Calculated properties

Crystal	Symmetry	System	Functional	Remark	Result	lab value
ZnAg2SrF8	P-1	-	DFT-r2SCAN	-	formation energy per atom -2.32 eV atom⁻¹	-
Mg3NSb	Pm-3m	-	DFT (LDA)	-	theoretical smallest direct gap 0.961 eV	Mg3NSb (Pm-3m): smallest direct gap 1.3 eV (film, 295 K, optical absorption onset)
Ni3Se8	R-3	(10-11) facet	RPBE	-	Ead of H using RPBE 0.05 eV; Ead of O using RPBE 1.84 eV; DFT-RPBE ΔΔE_ads(H − O) -1.79 eV	-
half-Heusler MgPdSb	F-43m	(110) surface, ending in MgPdSb over MgPdSb	DFT-r2SCAN	-	outward relaxation of surface Mg atoms relative to the slab center -0.17 Å; outward relaxation of surface Pd atoms relative to the slab center -0.15 Å; outward relaxation of surface Sb atoms relative to the slab center 0.07 Å	-
Ni12BaB6	R-3m	-	DFT-r2SCAN	-	real relative permittivity (n² − k²) at 633 nm -4.8; ε″(633 nm) 17	-
YMg(100) [Pm-3m]/BaO(100) [Fm-3m], fit 2	-	-	r²SCAN+rVV10	this method failed a lab check: work of separation	work of separation (WoS) 1.03 J/m2	-
AuCr3	Pm-3n	-	LDA (VWN)	-	N(E) within ~0.2 eV of EF 1.165 states/eV per atom	-
BiCo2Hf	Fm-3m	-	r²SCAN+rVV10	-	mass density 12.97 g/cc; E_hull (compound itself excluded from the hull) 290 meV/atom; cohesive energy Ec 4.77 eV atom⁻¹; density of states at the Fermi level 0.42 per eV per atom	-
VCoNiNaO6	C2	-	r²SCAN+U	-	magnetic moment per atom 0.30 μB per atom	-
Cd3CoTh3	Fd-3m	-	DFT-r2SCAN	-	cell volume per atom 25.4 Å³/atom	-
C38H34N6O2	P-1	-	DFT-HSE06	-	theoretical energy gap 0.90 eV	-
melt-quenched amorphous Se-Ge-Ga (30 at.% Ge and 10 at.% Ga, balance Se)	-	-	r²SCAN+rVV10	a learned potential made the glass	harmonic specific heat at 100 K 0.224 J/g·K; harmonic specific heat at 150 K 0.269 J/g·K; harmonic specific heat at 200 K 0.291 J/g·K; harmonic specific heat at 250 K 0.303 J/g·K; harmonic specific heat at 300 K 0.310 J/g·K; harmonic specific heat at 400 K 0.318 J/g·K	-